Simulation summary

Cr2MoVN4 in P3m1, +2.4% biaxial strain in the (0001) plane by MACE-MPA-0 (machine-learned potential) → lowest optical phonon at the zone centre (negative if imaginary) 114.2 cm⁻¹
Mg$_3$Al$_2$Si$_3$O$_{12}$ in Ia-3d, no. 230 by r²SCANh → bulk modulus 179 GPa [measured: bulk modulus 171 GPa (pyrope, 300 K, synthetic sample, K' refined)]
Cs3AgCa2F9 in C2/m by r²SCAN shifted to the HSE06 gap → calculated onset above band gap 1.71 eV, onset of direct absorption at 10 per μm 4.87 eV, direct absorption at 589 nm 0.00 per μm, efficiency of an ideal solar cell 0.5 μm thick by direct absorption 0.9 %
lithium manganese aluminum fluoride (LiMnAlF$_6$) in P-31c, no. 163 by hybrid DFT (HSE06) → sizes of the largest moments within atomic spheres (Mn) 4.33 μB
strontium bismuth fluoride (Sr$_5$Bi$_3$F) in I4/mcm, no. 140, p-type transport by r²SCAN + spin-orbit coupling (remark: The undoped crystal's own electrons and holes change the coefficient by 10 μV/K or more up to 10¹⁸ per cm³ at 300 K, up to 10¹⁹ at 600 K and up to 10¹⁹ at 900 K, and the second set's often at heavier doping and lower temperature too. Those values hang on the gap, and on giving electrons and holes the same relaxation time. r2SCAN usually makes a gap too narrow. HSE06 gives these bands a gap of 0.01 eV) → Seebeck coefficient at 300 K (doping 1e+18 per cm³) 229 μV/K, Seebeck coefficient at 300 K (doping 1e+19 per cm³) 130 μV/K, Seebeck coefficient at 300 K (doping 1e+20 per cm³) 50 μV/K
lanthanum iridium silicide (La$_3$Ir$_4$Si$_4$) in Immm, no. 71 by DFT (r2SCAN) → permittivity at 633 nm (ε1) 3.5, permittivity at 633 nm (ε2) 15
Li$_2$GeSiSe$_4$ in Pmn2$_1$, no. 31 by DFT (r2SCAN) → distance to the next valence band 0.00 eV
BaSbAs in P3m1, (11-20) surface, 12.0 Å film by hybrid DFT (HSE06) → calculated band gap 0.00 eV
Sr2Ni3IrGe4 in P-4m2 by DFT (r2SCAN) → net magnetic moment 0.03 μB per atom
yttrium scandium tungsten carbide (YScW$_2$C$_3$) in Cm, no. 8 by DFT (r2SCAN) → interband ε2 (3 eV) 10, interband ε2 (5 eV) 8.5
gadolinium silicide (Gd$_5$Si$_3$) in P6$_3$/mcm, no. 193 by HSEsol → lattice constant a 8.552 Å, lattice constant c 6.300 Å [measured: a = 8.507 Å (Mn5Si3 type)]
Pb4HgSe5 in I4/mmm by DFT (r2SCAN) → formation energy -0.55 eV per atom
intermetallic Sc$_5$Ni$_4$Zn in P4/mmm, no. 123 by DFT (r2SCAN) → mean Bader charge (Sc) 1.48 e, mean Bader charge (Ni) -1.54 e, mean Bader charge (Zn) -1.24 e
Ac2YTl3Te6 in C2/m by r²SCAN+rVV10 (remark: doubtful: it includes the strain energy of another functional's geometry) → formation energy -1.29 eV per atom
yttrium gallium germanide (Y$_2$GaGe) in Amm2, no. 38 by DFT (r2SCAN) → nearest neighbours (Ga–Ge) 2.60 Å, nearest neighbours (Y–Ga) 3.01 Å, nearest neighbours (Y–Ge) 3.02 Å
calcium silver vanadium oxide (CaAgVO$_4$) in Pnma, no. 62, mobile electrons by r²SCAN + spin-orbit coupling → Seebeck coefficient at 900 K (doping 1e+18 per cm³) -755 μV/K, Seebeck coefficient at 900 K (doping 1e+19 per cm³) -557 μV/K, Seebeck coefficient at 900 K (doping 1e+20 per cm³) -360 μV/K, Seebeck coefficient at 900 K (doping 1e+21 per cm³) -172 μV/K
bismuth chloride (BiCl$_3$) in Pnma, no. 62 by r²SCAN shifted to the HSE06 gap + spin-orbit coupling → refractive index at 589 nm (along a) 2.37, refractive index at 589 nm (along b) 2.42, refractive index at 589 nm (along c) 2.32
cesium silver scandium fluoride (Cs$_3$Ag$_2$ScF$_9$) in P-3m1, no. 164 by DFT (r2SCAN) → field gradient Vzz (Ag) -0.18 ×10²¹ V/m², field gradient's asymmetry (Ag) 0.00, field gradient Vzz (Sc) 0.30 ×10²¹ V/m², field gradient's asymmetry (Sc) 0.00, quadrupole coupling size (Sc) 1.59 MHz, highest NQR line (Sc) 0.341 MHz
Rh2Pt6Zn in P42/mnm by DFT (r2SCAN) → nearest neighbours (Rh–Pt) 2.70 Å, nearest neighbours (Pt–Zn) 2.71 Å
Ta2NbVN4 in P-6m2 by DFT (r2SCAN) → volume 10.3 Å³ per atom
intermetallic Pd$_{14}$GaAl in P4/mmm, no. 123 by DFT (r2SCAN) → nearest neighbours (Pd–Al) 2.69 Å, nearest neighbours (Pd–Ga) 2.70 Å, nearest neighbours (Pd–Pd) 2.70 Å
Y3PSe2, (10-10) film, about 14 Å thick ({211} on the underlying cubic axes), with La for the outermost Y by HISS → calculated band gap 0.00 eV
double perovskite BiCs2F6Na by DFT (r2SCAN) → volume 19.2 Å³ per atom [measured: volume 19.40 Å³/atom (diffraction)]
CaH$_2$P$_2$O$_7$ in C2/c, no. 15, mobile electrons by r²SCAN + spin-orbit coupling → Seebeck coefficient at 900 K (doping 1e+18 per cm³) -556 μV/K, Seebeck coefficient at 900 K (doping 1e+19 per cm³) -359 μV/K, Seebeck coefficient at 900 K (doping 1e+20 per cm³) -174 μV/K
intermetallic FeZn in P4/mmm, no. 123 by hybrid DFT (HSE06) → calculated band gap 0.00 eV
(110) C15 SrPd$_2$ surface, a half-occupied layer of Pd termination above SrPd by DFT (r2SCAN) → surface energy 1.16 J/m²
intermetallic Mn$_2$Pt$_9$Ag in P4/mmm, no. 123 by DFT (r2SCAN) → elastic constant (C11) 293 GPa, elastic constant (C12) 192 GPa, elastic constant (C13) 186 GPa, elastic constant (C33) 297 GPa, elastic constant (C44) 94.8 GPa, elastic constant (C66) 102 GPa
Cd3Zn4Se7 in R3m by Stillinger-Weber (force field) → lowest optical phonon at the zone centre (negative if imaginary) 26.91 cm⁻¹
intermetallic TaRu$_2$Pt in P4/mmm, no. 123 by DFT (r2SCAN) → plasma frequency 5.82 eV, rms Fermi velocity 5.25 ×10⁵ m/s, resistivity times mean free path 8.40 ×10⁻¹⁶ Ω m², lowest plasma frequency 5.13 eV, highest plasma frequency 6.14 eV, resistivity times mean free path along best axis 7.68 ×10⁻¹⁶ Ω m²
Ba$_4$TeSe$_3$ in Pmmm, no. 47, for T = 600 K by r²SCAN+rVV10 → lattice thermal conductivity (a) 2.2 W/(m K), lattice thermal conductivity (b) 2.2 W/(m K), lattice thermal conductivity (c) 2.1 W/(m K)
strontium bismuth copper telluride (SrBiCuTe$_3$) in P2$_1$/m, no. 11 by r²SCAN+rVV10 → mean Bader charge (Sr) 1.47 e, mean Bader charge (Bi) 0.90 e, mean Bader charge (Cu) 0.14 e, mean Bader charge (Te) -0.84 e
amorphous Sb5Se90Te5 by r²SCAN with HSE06's shift (remark: a learned potential made the glass; this method failed a lab check: Tauc gap, between like materials) → calculated Tauc gap 1.241 eV